Simulation summary

Ta7Co6 mu phase, ε_[0001] = +3%, uniaxial / DFT-PBEsol / average volume per atom 14.1 A^3/atom
monoclinic Ra2AgBr6 (radium silver bromide) (space group P2_1/c) / r²SCAN+rVV10 / average volume per atom 34.0 A^3/atom
orthorhombic Si3C4 (space group Pna2_1) / DFT-r2SCAN / average volume per atom 15.2 A^3/atom
monoclinic FeVTe2 (iron vanadium telluride) (space group P2_1/c) / r²SCAN+rVV10 / average volume per atom 23.8 A^3/atom
monoclinic C7H5AgN4 (space group P2_1/c) / r²SCAN+rVV10 / average volume per atom 10.1 A^3/atom
rhombohedral Sr2ZrPbO6 (strontium zirconium lead oxide) (space group R3) / DFT-r2SCAN (remark: doubtful) / average volume per atom 14.3 A^3/atom
LuFeC2 (space group Amm2) / DFT-PBEsol / average volume per atom 11.1 A^3/atom
ScMgGe2 (space group P4/mmm) / DFT-r2SCAN / average volume per atom 18.4 A^3/atom
orthorhombic-I HfO2 / MS-PBEl / average volume per atom 11.0 A^3/atom; vs observed: volume 11.04 Å³/atom (diffraction)
tetragonal intermetallic Rh8Ir (space group I4/mmm) / DFT-r2SCAN / average volume per atom 13.8 A^3/atom
Ti8AgPdZn2 (space group I4/mmm) / DFT-PBEsol / average volume per atom 15.9 A^3/atom
rhombohedral Pb4CdSTe4 (space group R-3m), ε_[1-100] = +1%, uniaxial / DFT-PBEsol / average volume per atom 30.5 A^3/atom
tetragonal intermetallic Ta2Ir (space group I4/mmm) / AM05 / average volume per atom 16.5 A^3/atom
monoclinic Ba3Cu2RuO9 (barium copper ruthenium oxide) (space group C2/m) / r²SCAN+U / average volume per atom 13.1 A^3/atom
monoclinic Sc4S3O3 (space group C2) / DFT-HSE06 / average volume per atom 17.1 A^3/atom
cubic CdS (space group F-43m) / DFT-r2SCAN / average volume per atom 25.4 A^3/atom; vs observed: volume 24.81 Å³/atom (diffraction)